DFT results

BaLaAlO$_4$ (space group P2$_1$2$_1$2$_1$, No. 19) | r2SCAN | equilibrium volume at 300 K: 15.14 Å^3/atom | mass density at 300 K: 5.75 g/cm3 | bulk modulus without zero-point or thermal effects: 113 GPa | bulk modulus of elasticity at 0 K: 110 GPa | bulk modulus of elasticity at 300 K: 107 GPa | heat capacity at constant pressure (T = 300 K): 141.4 J/(mol K)
B20 FeGe (space group P213) | r2SCAN | equilibrium volume at 300 K: 13.42 Å^3/atom | mass density at 300 K: 7.95 g/cm3 | bulk modulus without zero-point or thermal effects: 106 GPa | bulk modulus of elasticity at 0 K: 104 GPa | bulk modulus of elasticity at 300 K: 100 GPa | heat capacity at constant pressure (T = 300 K): 48.8 J/(mol K) [measured: volume = 12.89 Å³/atom (diffraction), bulk modulus = 130 GPa (cubic B20, 295 K, high-pressure synchrotron powder diffraction), heat capacity = 51.7 J/(mol K) (cubic B20, single crystal, 298 K, heat-pulse calorimetry)]
hexagonal La₃MnAlS₇ (space group P6₃, no. 173) | r2SCAN | equilibrium volume at 300 K: 23.30 Å^3/atom | mass density at 300 K: 4.29 g/cm3 | bulk modulus without zero-point or thermal effects: 60 GPa | bulk modulus of elasticity at 0 K: 58 GPa | bulk modulus of elasticity at 300 K: 56 GPa | heat capacity at constant pressure (T = 300 K): 277 J/(mol K)
wurtzite GaAs (space group P63mc) | r2SCAN | equilibrium volume at 300 K: 22.91 Å^3/atom | mass density at 300 K: 5.24 g/cm3 | bulk modulus without zero-point or thermal effects: 72 GPa | bulk modulus of elasticity at 0 K: 71 GPa | bulk modulus of elasticity at 300 K: 70 GPa | heat capacity at constant pressure (T = 300 K): 46.6 J/(mol K) [measured: GaAs (F-43m): volume = 22.59 Å³/atom (diffraction), density = 5.32 g/cm³ (semi-insulating), heat capacity = 50.8 J/(mol K) (300 K); GaAs (zincblende, F-43m): bulk modulus = 77 GPa]
SnGe$_3$O$_8$ (space group Immm, No. 71) | r2SCAN | equilibrium volume at 300 K: 10.11 Å^3/atom | mass density at 300 K: 6.36 g/cm3 | bulk modulus without zero-point or thermal effects: 228 GPa | bulk modulus of elasticity at 0 K: 219 GPa | bulk modulus of elasticity at 300 K: 216 GPa | heat capacity at constant pressure (T = 300 K): 211 J/(mol K)
wurtzite ZnTe (space group P6$_3$mc, No. 186) | r2SCAN+rVV10 | equilibrium volume at 300 K: 28.36 Å^3/atom | mass density at 300 K: 5.65 g/cm3 | bulk modulus without zero-point or thermal effects: 52 GPa | bulk modulus of elasticity at 0 K: 51 GPa | bulk modulus of elasticity at 300 K: 50 GPa | heat capacity at constant pressure (T = 300 K): 48.4 J/(mol K) [measured: volume = 27.59 Å³/atom (diffraction); ZnTe (F-43m): density = 5.636 g/cm³ (300 K); ZnTe (sphalerite, F-43m): heat capacity = 51 J/(mol K) (298 K); ZnTe (zincblende, F-43m): bulk modulus = 51 GPa]
Y$_3$GaO$_6$ (space group Cmc2$_1$, No. 36) | r2SCAN | equilibrium volume at 300 K: 13.40 Å^3/atom | mass density at 300 K: 5.36 g/cm3 | bulk modulus without zero-point or thermal effects: 149 GPa | bulk modulus of elasticity at 0 K: 146 GPa | bulk modulus of elasticity at 300 K: 143 GPa | heat capacity at constant pressure (T = 300 K): 199 J/(mol K)
chalcopyrite AgGaS$_2$ | r2SCAN | equilibrium volume at 300 K: 21.70 Å^3/atom | mass density at 300 K: 4.62 g/cm3 | bulk modulus without zero-point or thermal effects: 68 GPa | bulk modulus of elasticity at 0 K: 67 GPa | bulk modulus of elasticity at 300 K: 66 GPa | heat capacity at constant pressure (T = 300 K): 91.6 J/(mol K) [measured: volume = 21.15 Å³/atom (diffraction), density = 4.7 g/cm³, bulk modulus = 66.8 GPa, heat capacity = 97.6 J/(mol K) (292 K)]
X1-Gd$_2$SiO$_5$ | r2SCAN | equilibrium volume at 300 K: 13.10 Å^3/atom | mass density at 300 K: 6.70 g/cm3 | bulk modulus without zero-point or thermal effects: 134 GPa | bulk modulus of elasticity at 0 K: 130 GPa | bulk modulus of elasticity at 300 K: 124 GPa | heat capacity at constant pressure (T = 300 K): 148.8 J/(mol K) [measured: density = 6.7 g/cm³ (GSO scintillator)]
L12 Mn$_3$Ir | r2SCAN | equilibrium volume at 300 K: 14.06 Å^3/atom | mass density at 300 K: 10.54 g/cm3 | bulk modulus without zero-point or thermal effects: 140 GPa | bulk modulus of elasticity at 0 K: 138 GPa | bulk modulus of elasticity at 300 K: 134 GPa | heat capacity at constant pressure (T = 300 K): 96.0 J/(mol K) [measured: density = 11070 kg/m³ (L12 (AuCu3 type))]
ZnV$_2$O$_4$ (space group I4$_1$/a, No. 88) | r2SCAN+U | equilibrium volume at 300 K: 10.73 Å^3/atom | mass density at 300 K: 5.11 g/cm3 | bulk modulus without zero-point or thermal effects: 188 GPa | bulk modulus of elasticity at 0 K: 183 GPa | bulk modulus of elasticity at 300 K: 182 GPa | heat capacity at constant pressure (T = 300 K): 132.3 J/(mol K) [measured: ZnV2O4 (Fd-3m): volume = 10.62 Å³/atom (diffraction); ZnV2O4 (spinel, Fd-3m): density = 5.16 g/cm³ (X-ray density)]
cubic NbC | r2SCAN | equilibrium volume at 300 K: 11.36 Å^3/atom | mass density at 300 K: 7.67 g/cm3 | bulk modulus without zero-point or thermal effects: 311 GPa | bulk modulus of elasticity at 0 K: 305 GPa | bulk modulus of elasticity at 300 K: 301 GPa | heat capacity at constant pressure (T = 300 K): 38.4 J/(mol K) [measured: volume = 11.16 Å³/atom (diffraction), density = 7.82 g/cm³ (cubic, 298 K), bulk modulus = 300 GPa (ultrasonic), heat capacity = 36.8 J/(mol K) (B1)]
BiTaO4 (space group Pnna) | r2SCAN | equilibrium volume at 300 K: 13.95 Å^3/atom | mass density at 300 K: 9.01 g/cm3 | bulk modulus without zero-point or thermal effects: 105 GPa | bulk modulus of elasticity at 0 K: 103 GPa | bulk modulus of elasticity at 300 K: 102 GPa | heat capacity at constant pressure (T = 300 K): 118.2 J/(mol K) [measured: volume = 13.72 Å³/atom (diffraction); BiTaO4 (phase not stated): density = 9.149 g/cm³ (from XRD lattice parameters), heat capacity = 119.3 J/(mol K) (298.15 K)]
BaRh$_2$P$_2$ (space group I4/mmm, No. 139) | r2SCAN | equilibrium volume at 300 K: 20.11 Å^3/atom | mass density at 300 K: 6.69 g/cm3 | bulk modulus without zero-point or thermal effects: 89 GPa | bulk modulus of elasticity at 0 K: 87 GPa | bulk modulus of elasticity at 300 K: 83 GPa | heat capacity at constant pressure (T = 300 K): 119.5 J/(mol K)
2H-WSe$_2$ (space group P6$_3$/mmc, No. 194) | r2SCAN+rVV10 | equilibrium volume at 300 K: 20.82 Å^3/atom | mass density at 300 K: 9.09 g/cm3 | bulk modulus without zero-point or thermal effects: 39 GPa | bulk modulus of elasticity at 0 K: 38 GPa | bulk modulus of elasticity at 300 K: 36 GPa | heat capacity at constant pressure (T = 300 K): 69.6 J/(mol K) [measured: volume = 20.15 Å³/atom (diffraction), density = 9 g/cm³ (hexagonal), bulk modulus = 72 GPa, heat capacity = 72.6 J/(mol K) (298.15 K)]
ZrRhP (space group Pnma, No. 62) | r2SCAN | equilibrium volume at 300 K: 15.42 Å^3/atom | mass density at 300 K: 8.08 g/cm3 | bulk modulus without zero-point or thermal effects: 209 GPa | bulk modulus of elasticity at 0 K: 205 GPa | bulk modulus of elasticity at 300 K: 201 GPa | heat capacity at constant pressure (T = 300 K): 69.0 J/(mol K)